{"formula": "Sc7Mg", "sg": "I4mm, tetragonal", "xc": "r2SCAN meta-GGA", "mean atomic volume [Å³ per atom]": 24.9}
{"formula": "In4SbAs3", "sg": "Pm-3m, cubic", "xc": "GGA-PBEsol", "mean atomic volume [Å³ per atom]": 23.9}
{"formula": "BaCd2AsP", "sg": "P3m1", "xc": "r2SCAN+rVV10", "mean atomic volume [Å³ per atom]": 26.3}
{"formula": "Ag2CdZrO4", "sg": "I-4, tetragonal", "xc": "HSE06 hybrid DFT", "mean atomic volume [Å³ per atom]": 16.7}
{"formula": "SiO2", "sg": "Ima2", "xc": "rigid-ion Morse (force field)", "remark": "doubtful", "mean atomic volume [Å³ per atom]": 19.0, "experiment": "SiO2 (P3221): volume 12.55 Å³/atom (diffraction)"}
{"formula": "Y2Co3Ru3B4", "sg": "P2/m, monoclinic", "xc": "r2SCAN meta-GGA", "mean atomic volume [Å³ per atom]": 12.0}
{"formula": "NaPb2YBr8", "sg": "P2/m, monoclinic", "xc": "r2SCAN+rVV10", "mean atomic volume [Å³ per atom]": 33.8}
{"formula": "InGaAlSb3", "sg": "Pm", "xc": "SevenNet-0 (machine-learned potential)", "mean atomic volume [Å³ per atom]": 27.8}
{"formula": "Ti2BN", "sg": "Cmcm, orthorhombic", "xc": "r2SCAN meta-GGA", "mean atomic volume [Å³ per atom]": 10.1}
{"formula": "Tb2Ni2In", "sg": "P4/mbm, tetragonal", "xc": "r2SCAN meta-GGA", "mean atomic volume [Å³ per atom]": 19.8}
{"formula": "Y3PdIn5", "sg": "P-62m, hexagonal", "xc": "PET-MAD-S 1.6 (machine-learned potential)", "mean atomic volume [Å³ per atom]": 24.1}
{"formula": "Sc4Co2NiZn", "sg": "R-3m, rhombohedral", "case": "+3% uniaxial strain along [1-100]", "xc": "r2SCAN meta-GGA", "mean atomic volume [Å³ per atom]": 16.1}
{"formula": "Y4Ru3Pd", "sg": "P4/mmm, tetragonal", "xc": "r2SCAN meta-GGA", "mean atomic volume [Å³ per atom]": 19.9}
{"formula": "Nb2MoSe2S4", "sg": "Cm, monoclinic", "xc": "r2SCAN+rVV10", "mean atomic volume [Å³ per atom]": 20.0}
{"formula": "MgTiRuIr", "sg": "F-43m, cubic", "case": "+1% biaxial strain in the (111) plane", "xc": "OFR2", "mean atomic volume [Å³ per atom]": 14.5}
{"formula": "CdSnAs2", "sg": "P-4m2", "xc": "r2SCAN+rVV10", "mean atomic volume [Å³ per atom]": 27.9}
{"formula": "CrSi2 (chromium disilicide)", "sg": "Fddd, orthorhombic", "case": "+1% biaxial strain in the (001) plane", "xc": "GAM", "mean atomic volume [Å³ per atom]": 11.1, "experiment": "unstrained CrSi2 (P6422): volume 12.02 Å³/atom (diffraction)"}
{"formula": "Na3AlF6 (sodium aluminum hexafluoride)", "sg": "R-3, rhombohedral", "xc": "r2SCAN meta-GGA", "mean atomic volume [Å³ per atom]": 11.8, "experiment": "Na3AlF6 (P21/c): volume 11.72 Å³/atom (diffraction)"}
{"formula": "LuSc2Sn3O6", "sg": "C2/m, monoclinic", "xc": "r2SCAN meta-GGA", "mean atomic volume [Å³ per atom]": 15.4}
{"formula": "Ba2GeSe4", "sg": "Ama2, orthorhombic", "xc": "r2SCAN+rVV10", "mean atomic volume [Å³ per atom]": 32.0, "experiment": "Ba2GeSe4 (P21/m): volume 30.72 Å³/atom (diffraction)"}
{"formula": "PdAuIn3", "sg": "P2/m, monoclinic", "xc": "MACE-MPA-0 (machine-learned potential)", "mean atomic volume [Å³ per atom]": 21.9}
{"formula": "RuAl2", "sg": "I4/mmm, tetragonal", "case": "+0.75% uniaxial strain along [001]", "xc": "AM05+SOC", "mean atomic volume [Å³ per atom]": 13.7}
{"formula": "C10H18O5", "sg": "C2, monoclinic", "xc": "r2SCAN+rVV10", "mean atomic volume [Å³ per atom]": 7.8}
{"formula": "Hf2PdH2", "sg": "I4/mmm, tetragonal", "xc": "r2SCAN+SOC", "mean atomic volume [Å³ per atom]": 12.5}
{"formula": "SrPd3Bi3", "sg": "P6_3/m, hexagonal", "xc": "r2SCAN+rVV10", "mean atomic volume [Å³ per atom]": 25.0}
{"formula": "Mo3Zn", "sg": "Pm-3n, cubic", "xc": "HSE06 hybrid DFT", "mean atomic volume [Å³ per atom]": 14.8}
{"formula": "Li3TiV3O8", "sg": "C2/m, monoclinic", "xc": "r2SCAN+U", "mean atomic volume [Å³ per atom]": 9.7}
{"formula": "Pt2Ge2TeS", "sg": "P2_1, monoclinic", "xc": "optB88-vdW", "mean atomic volume [Å³ per atom]": 20.0}
{"formula": "Ag2ZnAsS4", "sg": "I-42m", "xc": "PET-OMAD-S (machine-learned potential)", "mean atomic volume [Å³ per atom]": 21.5}
{"formula": "Cd5In2Te8", "sg": "I-4m2, tetragonal", "xc": "r2SCAN meta-GGA", "mean atomic volume [Å³ per atom]": 35.7}
{"formula": "Fe2SeS", "sg": "P4mm", "xc": "r2SCAN+rVV10", "mean atomic volume [Å³ per atom]": 19.6}
{"formula": "Y3Ni2Au", "sg": "P4/mmm", "xc": "HSE06 hybrid DFT", "mean atomic volume [Å³ per atom]": 20.6}